At the r2SCAN+rVV10 level, orthorhombic KYP2Se6 (P212121, orthorhombic) shows a volume of 26.9 Å³ per atom.

According to PET-MAD-S 1.6+D3(BJ) (machine-learned potential), rhombohedral SnS2 (R-3m, rhombohedral) (biaxially strained by -1.6% in the (0001) plane) has a volume of 22.5 Å³ per atom.

At the PBEsol level, orthorhombic La6GeAs2 (Amm2, orthorhombic) (remark: doubtful: it relaxed to a cell whose proportions differ from the given one's by over 8%) shows a volume of 27.5 Å³ per atom.

At the LDA level, Cs3AuI2 (I4/mmm) shows a volume of 48.6 Å³ per atom.

According to r2SCAN, a random solid solution of Mn0.5Nb0.5NiP (Pnma, orthorhombic) has a volume of 12.5 Å³ per atom.

According to r2SCAN, tetragonal Sr2ZnPtO6 (I4/m, tetragonal) has a volume of 12.4 Å³ per atom.

According to EAM (force field), orthorhombic Co2Pd3Fe (Pmm2, orthorhombic) (ε_[001] = -0.5%, uniaxial) has a volume of 13.2 Å³ per atom.

At the MACE-MPA-0 (machine-learned potential) level, cubic SrAg5 (F-43m, cubic) shows a volume of 21.8 Å³ per atom. In the lab, SrAg5 (P6/mmm) shows a volume of 21.47 Å³/atom (diffraction).

At the PBEsol level, monoclinic Ta2Nb2Pt (Cm, monoclinic) (ε_[010] = +2.4%, uniaxial) shows a volume of 17.1 Å³ per atom.

According to rev-vdW-DF2, trigonal InCdBiCl6 (P312, trigonal) has a volume of 31.6 Å³ per atom.

At the r2SCAN level, hexagonal HfSe (P63/mmc, hexagonal) shows a volume of 19.2 Å³ per atom.

According to r2SCAN, a random solid solution of Y0.1La0.9NbO4 (C2/c, monoclinic) has a volume of 13.8 Å³ per atom.